Calculations on BiCu2F6 (space group C2/m) with DFT-r2SCAN yield an average frequency weighted by the Bi partial VDOS of 94 cm⁻¹, an average frequency weighted by the Cu partial VDOS of 158 cm⁻¹ and an average frequency weighted by the F partial VDOS of 233 cm⁻¹.

Calculations on ordered In0.25Al0.75P0.25Sb0.75 (space group R3m) with DFT (LDA) yield a volume of 27.8 Å^3/atom.

With r2SCAN+rVV10 shifted to the HSE06 gap, we obtain for RbNbS3 (space group Cmc21) a refractive index in the long-wavelength limit of 2.59, an electronic dielectric constant of 6.71, an optical constant n at 589 nm of 3.16, a double refraction at long wavelengths of 0.309, a 589 nm birefringence of 0.682 and a direct optical absorption onset E_onset at 1 μm⁻¹ of 1.83 eV.

Calculations on CrTiBr6 (space group C2/c) with r2SCAN+U+rVV10 yield a formation energy relative to the convex hull of 6 meV/atom and a density of 4.32 g/cm3.

With DFT-r2SCAN, we obtain for TaNb3Mo (space group P-1) a ρλ product along the least favorable axis of 8.47 ×10⁻¹⁶ Ω m².

Calculations on Y2PdPt3Al2 (space group P3m1) with PBEsol with spin–orbit coupling yield an electrical resistivity along the a axis at room temperature of 18 uOhm cm and a ρ_c(300 K) of 37 uOhm cm.

Calculations on Ba2SrHf3O9 (space group P4/mmm) (at 6 gigapascals) with DFT-r2SCAN yield a volume of 13.8 Å^3/atom.

Calculations on CaOsSi (space group P4/nmm) with DFT-r2SCAN yield a theoretical electronic band gap E_g with SOC included of 0.00 eV.

With r2SCAN with HSE06 band edges, we obtain for As vacancy in BeZnGe2As4 (space group I-42m) (in the growth that favours it most) (remark: further charges may be stable) a ΔE_f(q = 0) with the Fermi energy at the VBM of 1.95 eV and a ΔE_f(q = -1) with the Fermi energy at the VBM of 2.67 eV.

With DFT-r2SCAN, we obtain for BaGa2Ge2O8 (space group P21/c) a modulus of elasticity in shear of 26.7 GPa, an elastic modulus of 70.4 GPa, a negative ratio of transverse to axial strain of 0.32, a density of 4.45 g/cm3, a K of 62.4 GPa and a universal anisotropy factor A_U of 0.77.

With r2SCAN with spin–orbit coupling, we obtain for Bi2O3 (space group P-421c) a band gap E_g including spin-orbit coupling (r2SCAN) of 1.93 eV. Experimentally, Bi2O3 (P-421c) has a band gap of 2.58 eV (β, tetragonal).

With r2SCAN with spin–orbit coupling, we obtain for C6H6AgNO4 (space group P21/c) a spin-orbit-induced spin splitting in the valence band of 0.00 meV, a valence-band linear Rashba/Dresselhaus spin-splitting coefficient of 0.00 eV Å, a conduction-band spin splitting of 0.00 meV and a spin-splitting strength α in the conduction band of 0.00 eV Å.

With DFT-r2SCAN, we obtain for Sc2PdGe (space group P21/m) a N(E_F) of 0.17 per eV per atom.

Calculations on Co substituting for B in SrB2PtO6 (space group R-3) (1 in 8) with DFT-HSE06 (remark: doubtful: two programs disagree under PBEsol) yield a ΔE_sub of 4.07 eV.

Calculations on the (100) surface plane of AuSi (space group Cmcm) with r2SCAN+rVV10 yield a surface formation energy of 0.85 J m⁻².

With AM05, we obtain for Ge2Si (space group I4/mmm) (started as MoSi2 type) an electronic density of states near the Fermi level (within about 0.2 eV) of 0.423 states/eV per atom, a mean carrier speed at the Fermi energy of 12.12 10⁵ m/s and an energy per atom referenced to the I4/mmm structure of -4.03 meV/atom.

With r2SCAN+rVV10, we obtain for amorphous Al-La-Zr-O (cation ratio Al:La:Zr = 53:38:9) (remark: a learned potential made the glass) an electronic dielectric constant of 3.52 and a static relative permittivity of 16.0.

Calculations on TaCu2 (space group Fd-3m) with DFT-PBEsol yield a ν (Hill average) of 0.363, a speed of sound (longitudinal, polycrystalline) of 4.623 km/s, a transverse elastic wave velocity in the polycrystal of 2.142 km/s and a Debye characteristic temperature from elastic data of 303.2 K.

Calculations on Ti2PdPtGe2 (space group Pm) with DFT-r2SCAN yield a theoretical smallest direct gap including spin–orbit coupling (SOC) of 0.90 eV.

With r2SCAN+rVV10 shifted to the HSE06 gap, we obtain for Fr4USe4 (space group I-42m) a direct optical absorption onset E_onset at 1 μm⁻¹ of 2.92 eV, a theoretical onset energy in excess of the band gap E_g of 0.09 eV, a direct optical absorption onset E_onset at 10 μm⁻¹ of 3.99 eV, a direct absorption coefficient at 589 nm of 0.00 per μm and a theoretical maximum power conversion efficiency of a 0.5 μm thick solar cell from direct absorption of 2.4 %.

With LAK, we obtain for PbMn2F6 (space group P-31m) (spins ferromagnetic) a highest spin magnetic moment among all atomic sites of 4.602 Bohr magnetons.

Calculations on V5Mn2Zn3 (space group Pmma) with DFT-r2SCAN (remark: the magnetic order is undecided) yield a magnetic moment per atom of 0.09 μB/atom.

With r2SCAN+rVV10, we obtain for CsLiReCl6 (space group P312) a VB1–VB2 splitting in the spin channel of the VBM of 0.01 eV.

With r2SCAN+rVV10, we obtain for C6H5N2Cl (space group P-1) a formation energy relative to the convex hull of 303 meV/atom, an energy of cohesion of 4.96 eV per atom and a density of 1.49 g/cm3.

With DFT-r2SCAN, we obtain for LaPt5Si3 (space group Cmcm) a ρλ product along the least favorable axis of 34.2 ×10⁻¹⁶ Ω m².

With DFT-r2SCAN, we obtain for LaIrZn (space group P-6m2) a ρλ along the c-axis of 31.49 10⁻¹⁶ Ω m².

Calculations on Ni3In2Se2 (space group R-3m) (+2% biaxial strain in the (0001) plane) with TASK yield an electronic density of states near the Fermi level (within about 0.2 eV) of 0.488 states/eV per atom.

Calculations on SrCaNiGa (space group R3m) with r2SCAN+rVV10 yield a N(E_F) of 0.85 per eV per atom.

With DFT-r2SCAN, we obtain for La3Ag4Al4 (space group Immm) a theoretical band gap E_g of 0.00 eV.

Calculations on YVO3 (space group C2/c) with r2SCAN+U yield a largest local spin moment inside an integration sphere of 1.48 Bohr magnetons and an energy of the lowest competing magnetic order relative to the lowest altermagnetic order of -6.1 meV per magnetic atom. When YVO3 (distorted perovskite, below 71 K, Pnma) is measured, the ordered moment is 1.6 μB (for V, neutron scattering).

With HSE06 with spin–orbit coupling, we obtain for holes in hexagonal perovskite RbMgH3 (space group P63/mmc) a (S²σ/τ)_max at room temperature of 12 ×10¹⁰ W/(m K² s), a (S²σ/τ)_max at T = 600 K of 30 ×10¹⁰ W/(m K² s) and a (S²σ/τ)_max at T = 900 K of 40 ×10¹⁰ W/(m K² s).

Calculations on Li2NiW2O8 (space group P-1) with r2SCAN+U yield a 24 component of the elastic stiffness tensor in Voigt notation of 6.2 GPa, a 25 component of the elastic stiffness tensor in Voigt notation of 12.8 GPa, a 26 component of the elastic stiffness tensor in Voigt notation of 5.0 GPa, a 34 component of the elastic stiffness tensor in Voigt notation of 5.1 GPa, a 35 component of the elastic stiffness tensor in Voigt notation of 4.0 GPa and a 36 component of the elastic stiffness tensor in Voigt notation of 5.0 GPa.